{"compound": "monoclinic Ca5O8Cl2", "space_group": "C2, no. 5", "method": "an optimally tuned hybrid", "calculated bandgap energy [eV]": 7.44}
{"compound": "β-InSe", "system": "(0001) biaxial strain, ε∥ = +1.6%, ε⊥ = 0", "method": "GW (G0W0 from PBE)", "calculated bandgap energy [eV]": 0.64, "lab value": "InSe (P63/mmc): band gap 1.34 eV (as the energy of the lowest free exciton, at 17 K, by optical absorption, on a single crystal)"}
{"compound": "tetragonal Fe2CoSe4", "space_group": "I-4, no. 82", "method": "hybrid DFT (HSE06)", "calculated bandgap energy [eV]": 1.42}
{"compound": "wurtzite ZnS", "space_group": "P63mc, no. 186", "system": "external pressure of 2.5 GPa", "method": "GW (G0W0 from PBE)", "calculated bandgap energy [eV]": 3.58, "lab value": "ZnS (2H, P63mc) at ambient pressure: band gap 3.91 eV (2 K, gap at Gamma)"}
{"compound": "orthorhombic GaMnLiAs2", "space_group": "Pmmn, no. 59", "method": "r2SCAN+rVV10", "calculated bandgap energy [eV]": 0.13}
{"compound": "alpha′-V2NaO5", "system": "geometry optimized from Pmmn", "method": "r2SCAN0", "calculated bandgap energy [eV]": 2.04, "lab value": "optical gap 0.9 eV (single crystal, 300 K, ellipsometry)"}
{"compound": "2H-SnS2", "space_group": "P-3m1", "system": "+1% biaxial strain in the (0001) plane", "method": "LDA (VWN)", "calculated bandgap energy [eV]": 0.91, "lab value": "unstrained SnS2 (P-3m1): band gap 2.28 eV (single crystal, 300 K, indirect, XPS and IPES)"}
{"compound": "CdY2S4 thiospinel", "system": "external pressure of 1.5 GPa", "method": "DFT (LDA)", "calculated bandgap energy [eV]": 0.89}